First-principles data

Formula  Space group  Functional  Remark  Result  observed
RbCmP4O12  C2/c  r²SCAN  -  energy above the hull (EAH) 5 meV atom⁻¹; cohesion energy 5.52 eV atom⁻¹; calculated density 4.30 g/cm3; total magnetic moment 7 μB per formula unit; formation enthalpy with spin-orbit coupling -2.617 eV atom⁻¹  -
tetragonal CrZnMg30O32  P4/mmm  r2SCAN+U  -  energy above the hull (EAH) 27 meV atom⁻¹; calculated density 3.77 g/cm3  -
triclinic C7H9BrClNO4  P-1  r2SCAN+rVV10  -  energy above the hull (EAH) 539 meV atom⁻¹; cohesion energy 4.24 eV atom⁻¹; calculated density 1.96 g/cm3  -
rhombohedral Ca7SBr12  R-3  r2SCAN+rVV10  -  energy above the hull (EAH) 24 meV atom⁻¹; cohesion energy 4.11 eV atom⁻¹; calculated density 3.31 g/cm3  -
hexagonal V3SnS6  P6_3/mcm  r²SCAN  -  energy above the hull (EAH) 75 meV atom⁻¹; cohesion energy 4.48 eV atom⁻¹; calculated density 3.90 g/cm3; formation enthalpy with spin-orbit coupling -0.982 eV atom⁻¹  -
rhombohedral CsCmTe2  R-3m  r2SCAN+rVV10  -  energy above the hull (EAH) 0.0 meV atom⁻¹; cohesion energy 4.06 eV atom⁻¹; calculated density 6.55 g/cm3; total magnetic moment 0.00 μB per formula unit; formation enthalpy with spin-orbit coupling -1.560 eV atom⁻¹  -
orthorhombic Co5La  Cmmm  r²SCAN  -  energy above the hull (EAH) 66 meV atom⁻¹; cohesion energy 4.55 eV atom⁻¹; calculated density 8.11 g/cm3  Co5La (P6/mmm): density 8.03 g/cm³ (approximate)
monoclinic SmNdCs2Se4  P2/m  r2SCAN+rVV10  4f levels left out  energy above the hull (EAH) 2 meV atom⁻¹; calculated density 5.40 g/cm3  -
orthorhombic InTm3S6  Pnnm  r²SCAN  4f levels left out  energy above the hull (EAH) 33 meV atom⁻¹; calculated density 6.56 g/cm3  -
orthorhombic GaCa3N3  Cmcm  r²SCAN  -  energy above the hull (EAH) 41 meV atom⁻¹; cohesion energy 4.27 eV atom⁻¹; calculated density 3.47 g/cm3  -
triclinic V5Ti3MgO16  P1  r2SCAN+U  -  energy above the hull (EAH) 73 meV atom⁻¹; calculated density 4.11 g/cm3  -
monoclinic IrDyF7  P2_1  r²SCAN  4f levels left out  energy above the hull (EAH) 0.0 meV atom⁻¹; calculated density 6.31 g/cm3; total mag. moment w/o 4f contribution 1 μB per formula unit; formation enthalpy with spin-orbit coupling -2.946 eV atom⁻¹  -
monoclinic ThNa2GeS4  P2/m  r²SCAN  -  energy above the hull (EAH) 94 meV atom⁻¹; cohesion energy 4.42 eV atom⁻¹; calculated density 4.26 g/cm3; formation enthalpy with spin-orbit coupling -1.442 eV atom⁻¹  -
BaAgPuS3  Cmcm  r2SCAN+rVV10  -  energy above the hull (EAH) 0.0 meV atom⁻¹; cohesion energy 4.85 eV atom⁻¹; calculated density 6.56 g/cm3; formation enthalpy with spin-orbit coupling -1.784 eV atom⁻¹  -
Cs2PuBr6  Fm-3m  r2SCAN+rVV10  -  energy above the hull (EAH) 14 meV atom⁻¹; cohesion energy 3.46 eV atom⁻¹; calculated density 5.01 g/cm3; formation enthalpy with spin-orbit coupling -1.916 eV atom⁻¹  formation enthalpy -1698 kJ/mol (298.15 K, selected value of the NEA critical review)
monoclinic PuCu2Ba2S5  C2/m  r²SCAN  -  energy above the hull (EAH) 0.0 meV atom⁻¹; cohesion energy 4.69 eV atom⁻¹; calculated density 5.75 g/cm3; formation enthalpy with spin-orbit coupling -1.710 eV atom⁻¹  -